DFT results

r²SCAN predicts that TiPtGa (P63/mmc) has a volume of 15.3 A^3/atom.
r²SCAN predicts that La3TlAs (Cmcm) has a largest local moment of 0.13 μB, a saturation magnetisation μ_0M_s of 0.08 T and a Fermi-level spin polarization magnitude of 38 %.
r²SCAN gives hcp Hf (P63/mmc) an in-plane ρ0 × λ (⊥ c) of 15.21 10⁻¹⁶ Ω m² and a (ρλ)_c of 12.31 10⁻¹⁶ Ω m².
PBE gives cesium metavanadate (Pbcm) a theoretical bandgap of 2.97 eV. When it is measured, the optical gap is 3.4 eV (approximate absorption edge).
rigid-ion Morse (force field) gives clinopyroxene magnesium metagermanate a volume of 11.6 A^3/atom. Experiment gives it a volume of 10.88 Å³/atom (293 K, diffraction).
PET-OMAD-S (machine-learned potential) predicts that TiNb2C3 (Immm) has a G_VRH of 151.8 GPa, a modulus of elasticity (Hill average) of 381.5 GPa, a ν (Hill average) of 0.257, a polycrystalline longitudinal elastic wave velocity vl of 8.137 km/s, a transverse acoustic velocity vT in polycrystalline form of 4.656 km/s and a θD^el of 699.8 K.
PBEsol gives rubidium bromide (Fm-3m) (at the lattice parameters of KBr) an average nearest-neighbour interatomic distance of 3.264 Å and a mean bond length between the Rb site and its 6 nearest neighbours of 3.264 Å.
the Bethe-Salpeter equation (on r2SCAN's bands) gives AsSCl (P21/c) a total oscillator strength density of the lowest-lying bright exciton of 0.28 per nm³, an exciton singlet–triplet splitting of 179.2 meV, a lowest bright exciton oscillator strength for optimally polarised light of 0.9 per nm³, a lowest singlet exciton binding energy from the Bethe–Salpeter equation of 0.374 eV and an energy of the first bright exciton relative to the lowest singlet exciton of 0.000 meV.
PBE predicts that Na2BrCl (P4/mmm) has a polycrystalline longitudinal elastic wave velocity vl of 3.791 km/s, a transverse acoustic velocity vT in polycrystalline form of 2.178 km/s and a θD^el of 244.7 K.
PBEsol gives anatase-type zirconia (+1% axial strain in the [001] direction) a strain energy Es of 0.485 meV/atom and a σ (uniaxial, tension positive) of 1.250 GPa.
PBEsol predicts that Zn3Ti (Fm-3m) has a formation energy per atom of -0.11 eV/atom.
r²SCAN predicts that hexagonal SnTi3 has an a-axis lattice constant of 5.889 Å, a cell length c of 4.749 Å, a mass density of 6.108 g/cc and an average nearest-neighbour interatomic distance of 2.915 Å. Experimentally, it has a = 5.916, c = 4.764 Å (hexagonal D0_19, literature value) and a density of 6 g/cm³.
SevenNet-l3i5 (machine-learned potential) predicts that Au2AgNaO2 (Cmme) (m/n superlattice, m = 2, n = 2) (remark: doubtful: it relaxed to a cell whose proportions differ from the given one's by over 8%) has a volume of 19.0 A^3/atom.
r2SCAN+rVV10 gives NaBi5S8 (C2/m) a mass density of 6.16 g/cc, a signed distance to the hull of all other phases (positive above) of 10 meV/atom and a cohesive energy of 3.32 eV/atom.
LDA gives SnPt2Hf (Fm-3m) (at the lattice parameters of HfNi2Sn) a theoretical bandgap of 0.00 eV.
r²SCAN predicts that potassium hexafluorohafnate (C2/c) has a volume of 14.2 A^3/atom.
r2SCAN+D4 gives BiPSe2S2 (P-1) a volume of 26.2 A^3/atom.
PBEsol predicts that δ′-NbN (P63/mmc) (+1% biaxial strain in the (0001) plane) has a volume of 10.6 A^3/atom. When unstrained NbN (P63/mmc) is measured, the volume is 10.55 Å³/atom (diffraction).
r2SCAN+rVV10 gives Y2CaTe3 (P63/mmc) a mass density of 5.56 g/cc, a signed distance to the hull of all other phases (positive above) of 25 meV/atom, a cohesive energy of 4.74 eV/atom and an electronic density of states at the Fermi level N(EF) of 0.31 per eV per atom.
AM05 gives bcc sodium a bulk modulus K of 7 GPa. In the lab, Na (Im-3m) shows a bulk modulus of 6.6 GPa (bcc, single crystal, 300 K, adiabatic).
r²SCAN gives Al2B (P-3m1) a mass density of 2.85 g/cc, a cohesive energy of 4.44 eV/atom and an electronic density of states at the Fermi level N(EF) of 0.236 per eV per atom.
PET-OMAD-S (machine-learned potential) gives MoTa (Pm-3m) (at the lattice parameters of WMo) a bulk modulus K of 267 GPa.
time-dependent LDA gives Li4PCl (I41/a) a main EELS peak energy (TDDFT) of 15.5 eV.
r²SCAN gives TiCuTlTe3 (P21/m) a theoretical lowest direct bandgap of 0.21 eV.